DFT results

compound; space group; case; method; remark; result; measured
Cu3 Pd3 Sn2; P-6m2; -; r2SCAN; -; B0 142 GPa; -
Cd2ZnS2Se; I-4m2; -1% biaxial strain in the (001) plane; Stillinger-Weber (force field); -; lowest zone-centre optic mode frequency (negative when imaginary) 88.41 cm⁻¹; -
As1 Ca2 O6 Sc1; C2/m; -; r2SCAN, of the electrons alone, at long wavelengths; -; "index of refraction 2.000; birefringence Δn 0.014"; -
full-Heusler TaRu2Ga; -; -; WC; -; density of states within about 0.2 eV of the Fermi energy 0.055 states/eV per atom; -
SiO2; Cc; -; rigid-ion Morse (force field); doubtful: it relaxed to a cell whose proportions differ from the given one's by over 8%; volume 14.7 Å^3/atom; volume = 14.65 Å³/atom (diffraction)
CrF3; Pm-3m; -; r2SCAN+U; -; "crystal density 3.27 g/cc; signed distance to the hull of all other phases (positive above) 34 meV per atom"; CrF3 (rhombohedral, R-3c): density = 3.8 g/cm³
Ge1 Li2 S4 Zn1; Pmn21; -; r2SCAN with independent particles and HSE06's gap, at long wavelengths; -; "independent-particle birefringence Δn in the long-wavelength limit 0.026; zero-frequency IPA refractive index n(0) 2.16"; -
Ag2 Cd1 Te5 Y2; R3m; -; PBE; -; volume 33.0 Å^3/atom; -
ordered Al0.25In0.75P; P-43m; -; PBE; -; alloy formation enthalpy from the F-43m parent compounds InP and AlP 11.73 meV per atom; -
La3SbO3; C2/m; -; r2SCANh; -; formation enthalpy -3.13 eV atom⁻¹; -
selenious anhydride; Ama2; -; r2SCAN+rVV10; -; "crystal density 4.42 g/cc; signed distance to the hull of all other phases (positive above) 7 meV per atom; cohesive energy 3.55 eV atom⁻¹"; SeO2 (selenolite, tetragonal, P42/mbc): density = 4.161 g/cm³ (299 K, X-ray diffraction)
B1 Hf3 In1; Pm-3m; -; PBEsol; -; net magnetization 0.00 μB/atom; -